Within r2SCAN+rVV10 with HSE06 band edges, orthorhombic ZnSiN2(010)/ferroelectric orthorhombic ZrO2(100) is found to have a hole barrier from ZnSiN2 into ZrO2 of 1.35 eV and an electron barrier from ZrO2 into ZnSiN2 of 0.732 eV. Within DFT-r2SCAN, the (100) surface of BaPt4Si4 (space group I4/m) (12.7 Å film) is found to have a γ_surf of 1.3 J m⁻². GaCrO3 (space group C2/c) was studied in r2SCAN+U, where its bulk elastic modulus equals 192 GPa. Within DFT-r2SCAN, ZnMgYLa (space group P4mm) is found to have a reflectance dip wavelength of 480 nm and a reflectivity at the dip wavelength of 55 %. TlMn(SeO4)2 (space group C2/m) was studied in DFT-r2SCAN, where its Tl-site Vzz equals -5.91 ×10²¹ V/m², its asymmetry parameter of the electric field gradient at Tl equals 0.08, its Mn-site Vzz equals -6.15 ×10²¹ V/m², its asymmetry parameter of the electric field gradient at Mn equals 0.24, its magnitude of CQ(Mn) equals 49.1 MHz and its highest Mn NQR frequency equals 14.5 MHz. IrHoSi (space group Pnma) was studied in DFT-r2SCAN, where its density of states at the Fermi level with spin-orbit coupling equals 0.33 per eV per atom. Au4GeAs7 (space group P1) was studied in DFT-r2SCAN, where its shear modulus of elasticity equals 21 GPa and its elastic modulus (E) equals 57 GPa. Within DFT-r2SCAN, AlFe2B2 MAB phase is found to have a maximum on-site magnetic moment of 1.56 μ_B, a net magnetization of 0.77 T, an absolute value of the spin polarization at EF of 77 % and an energy gain of the FM state over the most stable alternative spin configuration of 15 meV per magnetic atom. Measurements on it find an ordered moment of 1.19 μB (powder, for Fe, 2 K, saturation magnetization per Fe atom) and a saturation moment per atom of 0.48 μB (2 K, saturation magnetisation). cubic InAs(110) deposited on cubic Y2O3(110) was studied in r2SCAN+rVV10, where its work per unit area to separate the interface into two free surfaces equals 0.64 J m⁻², its shortest interfacial contact distance equals 2.18 Å and its interfacial dipole energy equals 1.69 eV. V3Zn2O8 (space group C2/m) was studied in DFT-HSE06, where its high-frequency dielectric constant ε∞ equals 5.13, its index of refraction (n) equals 2.26, its optical birefringence equals 0.431, its reflectance in the transparent region below the gap equals 0.150 and its αe equals 19.1 Å³ per formula unit. Within DFT-r2SCAN, LuB4 (space group P4/mbm) (remark: metallic, and in good metals electrons carry most of the heat) is found to have an electronic thermal conductivity LσT at 300 K (Wiedemann–Franz) of 36 W/m·K, a K/G of 1.41, a longitudinal sound velocity of 7.00 km s⁻¹, a transverse speed of sound of 4.23 km s⁻¹, a mean acoustic wave velocity of 4.67 km s⁻¹, a T_Debye of 651 K and a minimum lattice thermal conductivity of 1.9 W/m·K. Within DFT-HSE06, the (010) surface of mcbirneyite (V2Cu3O8) (a half layer of Cu termination above O, from the bulk band edges) is found to have a surface electron affinity of 4.7 eV. Within DFT-r2SCAN, the (20-21) surface of Ga4Pd6La (space group P-6m2) (PdGa termination above Pd) is found to have a WF of 4.3 eV. Within SevenNet-0 (machine-learned potential), CuNiCl6 (space group R-3) is found to have a heat of formation of -0.3 eV atom⁻¹. Within DFT-r2SCAN, Ga12Zn6Au (space group R-3) is found to have a N(EF) of 0.27 per eV per atom. C7H2F5NO (space group P21/c) was studied in r2SCAN+rVV10, where its shortest H–N distance equals 1.02 Å, its shortest C–O distance equals 1.24 Å, its shortest C–F distance equals 1.32 Å and its NN C–C separation equals 1.38 Å. Within r2SCAN+rVV10, Y3Sr2O3N2 (space group I4/mmm) is found to have a ρ of 5.65 g/cc, a ΔE vs. competing phases of 92 meV/atom, a cohesion energy of 6.14 eV atom⁻¹ and a density of states at the Fermi energy of 0.14 per eV per atom. The (11-20) surface of TlPbRbBr6 (space group P312) (d_slab = 7.5 Å) was studied in DFT-r2SCAN, where its surface electron affinity equals 4.8 eV. Al4In2P5As (space group P3m1) was studied in PET-OMAD-S (machine-learned potential), where its bulk elastic modulus equals 74 GPa. Within DFT-r2SCAN, Ir4PrB4 (space group P42/n) is found to have an interband part of Im ε(ω) at a photon energy of 3 eV of 14 and an interband part of Im ε(ω) at a photon energy of 5 eV of 10. Within DFT-r2SCAN, Ag8Zn (space group I4/mmm) is found to have a Re(ε) at 633 nm of -19 and an absorptive part ε2 of the complex permittivity for 633 nm light of 2.0. Ni3K2F8 (space group C2/m) was studied in r2SCAN+U, where its theoretical minimum direct band gap equals 4.93 eV. Within DFT-r2SCAN, BiPtSb (space group P213) is found to have an interband part of Im ε(ω) at a photon energy of 3 eV of 19 and an interband part of Im ε(ω) at a photon energy of 5 eV of 7.6. Within HSE06 with spin–orbit coupling, electrons in cubic perovskite RbPbCl3 (space group Pm-3m) is found to have a Seebeck coefficient at 600 K and a carrier concentration of 1e+18 cm⁻³ of -378 uV/K, a Seebeck coefficient at 600 K and a carrier concentration of 1e+19 cm⁻³ of -192 uV/K and a Seebeck coefficient at 600 K and a carrier concentration of 1e+20 cm⁻³ of -69 uV/K.